compound  space group  system  theory  remark  highest zone-center phonon [cm-1]  observed
BiCu2F8  I422  -  DFT-r2SCAN  has imaginary modes; without LO-TO splitting  549  -
rock-salt scandium nitride  Fm-3m  +4.5% uniaxial strain along [111], other dimensions held  SOGGA  without LO-TO splitting  277  ScN (Fm-3m): highest zone-centre phonon 340.7 cm⁻¹ (film, spectroscopic ellipsometry)
Ca2ZnNi2  Immm  -  HSEsol  without LO-TO splitting  216  -
tetragonal CHN  I4mm  -  vdW-DF-C09  without LO-TO splitting  2839  -
In2TaTi3  P4/mmm  -  MACE-MPA-0 (machine-learned potential)  without LO-TO splitting  221  -
O8Sr2Ta3  C2/m  -  MACE-MPA-0 (machine-learned potential)  without LO-TO splitting  608  -
MgLa2TiO6  R-3  -  DFT-r2SCAN  without LO-TO splitting  729  MgLa2TiO6 (P21/c): highest zone-centre phonon 722.2 cm⁻¹ (powder, Raman)
ordered ScAl0.25Ga0.75  Cm  at 10 GPa  DFT-r2SCAN  without LO-TO splitting  385  -
W2O3  P63/mmc  -  HSE06+D3(BJ)  without LO-TO splitting  730  -
CuMgPtTi  F-43m  -  EAM (force field)  without LO-TO splitting  326  -
AlCuTe4Zn2  I-42m  -  DFT-PBEsol  without LO-TO splitting  302  -
Ni5Ti2  R-3m  -  EAM (force field)  without LO-TO splitting  300  -
MgCu2In  Fm-3m  -  PET-OMAD-S (machine-learned potential)  without LO-TO splitting  246  -
RbC2N2Br  C2/m  -0.75% biaxial strain in the (001) plane  DFT-PBEsol  without LO-TO splitting  2139  -
MgPb4Se2Te3  R3m  -  DFT-PBEsol  without LO-TO splitting  207  -
Ca2InLaN  P4/mmm  -  PET-MAD-S 1.6 (machine-learned potential)  without LO-TO splitting  282  -